Lu2SnO4 (C2/c, #15) | r2SCAN+rVV10 | calculated smallest direct band-gap energy Eg,dir 1.87 eV
WFePt2 (P4/mmm, #123) | r2SCAN | C11 535 GPa | C12 63.4 GPa | C13 170 GPa | C33 394 GPa | C44 132 GPa | C66 76.5 GPa
RbCrF4 (C2/c, #15) | r2SCAN+U | density of states effective mass for electrons 3.4 m₀ | conduction band effective density of states Nc at 300 K 1.6e+20 cm⁻³ | gap to the next-higher conduction band in the same spin channel 0.92 eV | separation of the two highest valence bands in the VBM spin channel 0.00 eV
FrFe(CO3)2 (R-3, #148) | HSE06 | largest absolute integrated magnetization in any Fe atomic sphere 4.10 μ_B
Os(0001) [P63/mmc] on a PrAlO3(10-11) [R-3c] substrate, fit 2 | r2SCAN+rVV10 | minimum atom–atom distance between film and substrate 2.13 Å | interfacial dipole 1.81 eV
TlV2SbO8 (Pnma, #62) | r2SCAN shifted to the HSE06 gap | a-axis refractive index at 589 nm 2.13 | RI at 589 nm (along b) 2.07 | index of refraction along c at a wavelength of 589 nm 2.14
Mn3Te4 (C2/m, #12) | r2SCAN | G 16.3 GPa | Young's modulus E 43.8 GPa | transverse contraction ratio 0.34 | density 6.09 g cm⁻³ | incompressibility K 46.0 GPa | Ranganathan–Ostoja-Starzewski anisotropy index 0.24
AgBiOSe (P4/nmm, #129), (101) face, 3.7-Å-thick slab | r2SCAN+D3(BJ)-ATM | E_vac − E_VBM 4.54 eV
cobalt distannide (CoSn2) (I4/mcm, #140), uniaxial [110] strain of -3% | CHGNet 0.3.0 (machine-learned potential) | volume per atom 18.8 Å3/atom; vs experimental value: unstrained CoSn2 (I4/mcm): volume = 18.42 Å³/atom (diffraction)
C15 TiCo2 (Fd-3m, #227) | PBEsol+DMFT | largest long-lived d-shell local moment in the paramagnetic state 0.229 μ_B | largest equal-time local magnetic moment of any d shell 1.633 μ_B | quasi-particle mass in units of the bare band mass 1.399
Ca3Al2O6 (P1) | r2SCAN | highest Γ-point phonon frequency without LO–TO splitting 858 1/cm | Raman shift of the strongest line from 120 to 400 cm⁻¹ 163 1/cm | Raman efficiency of the most intense line between 120 and 400 cm⁻¹ 5.1 10⁻⁹ per cm and steradian | integrated intensity of the strongest Raman peak between 120 and 400 cm⁻¹ relative to the whole spectrum 8 % | differential Raman cross-section per unit volume summed over all non-LO lines between 120 and 400 cm⁻¹ 35.3 10⁻⁹ per cm and steradian
Li2CoSn5 (C2, #5) | r2SCAN (remark: the magnetic order is undecided) | highest magnetic moment on any atom 1.30 μ_B | volume magnetization μ0M 0.00 T | magnitude of the spin polarisation P at the Fermi energy 0.00 % | energy gain of the FM state over the most stable alternative spin configuration -4 meV per magnetic atom
ZrCu4Zn8 (I4/mmm, #139) | r2SCAN | E_f -0.19 eV per atom
TaSbO4 (Cmc21, #36) | r2SCAN shifted to the HSE06 gap | a-axis refractive index at 589 nm 2.25 | RI at 589 nm (along b) 2.28 | index of refraction along c at a wavelength of 589 nm 2.28; vs experimental value: TaSbO4 (stibiotantalite, Pna21): refractive index = 2.46 (single crystal, at 589 nm, greatest principal value), refractive index = 2.374 (at 589 nm, least principal value, natural mineral)
Zn7Sb2O12 (C2/c, #15) | r2SCAN + spin-orbit coupling | r²SCAN bandgap including SOC 1.37 eV
KInSb4 (Fdd2, #43) | r2SCAN+rVV10 | magnetization M 0.00 Bohr magnetons per atom
VTi2Si2C5 (P3m1, #156), (11-20) plane strained biaxially by -1.5% | r2SCAN | calculated band-gap energy 0.00 eV
Li2B2S5 (Cmcm, #63), temperature: 300, mass of: Li, mass: 85.5 | Boltzmann equation in r2SCAN, with Li's mass set to 85.5 | relative coherence contribution to the lattice thermal conductivity at 300 K (BTE, r2SCAN, one element's mass changed) 12.00 % | four-phonon contribution to the total scattering rate of heat-carrying phonons at 300 K with one element's mass modified (BTE, r2SCAN) 16.0 % | phonon mean free path at 50% cumulative lattice thermal conductivity at 300 K (BTE, r2SCAN, one element's mass changed) 23.4 nm | a-axis lattice thermal conductivity κ_lat at 300 K with mass substitution on one element (r2SCAN, phonon BTE) 1.24 W/m·K | b-direction κph at 300 K from the Peierls–Boltzmann equation at the r²SCAN level, with one element assigned a different atomic mass 0.99 W/m·K | κL along c at 300 K (r2SCAN BTE, mass of one atomic species changed) 1.42 W/m·K
Sr2PdSn6 (P-3m1, #164) | r2SCAN (remark: metallic, and in good metals electrons carry most of the heat) | bulk/shear modulus ratio 2.37 | longitudinal speed of sound 3.38 km s⁻¹ | transverse elastic wave velocity vt 1.76 km s⁻¹ | Debye-averaged speed of sound 1.97 km s⁻¹ | θ_Debye 195 K | minimum lattice thermal conductivity 0.43 W/m·K
ScRhPtAl (F-43m, #216) | r2SCAN | plasma frequency ωp 5.79 eV | Fermi velocity vF (rms) 5.39 ×10⁵ m/s | bulk resistivity × electron mean free path 8.47 ×10⁻¹⁶ Ω m²
sulvanite Cu3VS4, P_S defect, optimal growth conditions for forming the defect | r2SCAN with HSE06 band edges | defect formation energy at the valence band maximum (q = 0) 1.07 eV | defect formation energy at the valence band maximum (q = -1) 2.01 eV
BaPd2In2 (C2/m, #12) | r2SCAN | electric field gradient Vzz at Ba -8.71 ×10²¹ V/m² | Ba-site field-gradient asymmetry parameter 0.26 | magnitude of CQ(Ba) 49.7 MHz | position of the highest-frequency peak in the barium NQR spectrum 25.1 MHz | electric field gradient Vzz at Pd 9.72 ×10²¹ V/m² | Pd-site field-gradient asymmetry parameter 0.53
KYBeTe3 (Cmcm, #63) | r2SCAN+rVV10 | 3p orbital population per K atom (occupied states) 6.0 | barycentre of the filled part of the K 3p band referenced to the valence band edge Ev -14.02 eV | 4d orbital population per Y atom (occupied states) 1.8 | 5s orbital population per Te atom (occupied states) 1.7 | barycentre of the filled part of the Te 5s band referenced to the valence band edge Ev -10.55 eV | 5p orbital population per Te atom (occupied states) 4.6
Ag3Bi3SnS8 (R-3m, #166) | r2SCAN | vib. free energy (50 K) 25 meV atom⁻¹ | vib. free energy (100 K) 18 meV atom⁻¹ | vib. free energy (200 K) -7 meV atom⁻¹ | vib. free energy (298 K) -44 meV atom⁻¹ | vib. free energy (600 K) -199 meV atom⁻¹ | vib. free energy (1000 K) -465 meV atom⁻¹
TaWMo2 (Immm, #71), (010) face, 6.7-Å-thick slab | rMS-RPBEl | average DOS within approximately ±0.2 eV of the Fermi level 1.020 states/eV per atom
CsNaTl2Br8 (I-4, #82) | r2SCAN+rVV10 | barycentre of the filled part of the Br 4p band referenced to the valence band edge Ev -1.09 eV
P42/mnm MoO2(100) on R-3m TlSbTe2(11-20) | r2SCAN+rVV10 | minimum atom–atom distance between film and substrate 2.72 Å | interfacial dipole 1.65 eV
8H hexagonal perovskite LiBa4Ta3O12 | RPBE (remark: of the electrons alone, at long wavelengths) | refractive index 2.13 | birefringence 0.0771
Ga4PAsSb2 (R3m, #160), external pressure of 4.5 GPa | PBEsol | frequency of the lowest Γ-point optical mode (negative values denote imaginary frequencies) 35.40 1/cm
KNiAsO4·H2O (Pmn21, #31) | r2SCAN+U | Curie–Weiss θ -31 K
TaN(100) [Fm-3m] on a BaHfN2(001) [P4/nmm] substrate | r2SCAN+rVV10 | minimum atom–atom distance between film and substrate 2.87 Å | interfacial dipole 1.34 eV
InSb3O6 (I-42m) | HSE06 | calculated band-gap energy 3.13 eV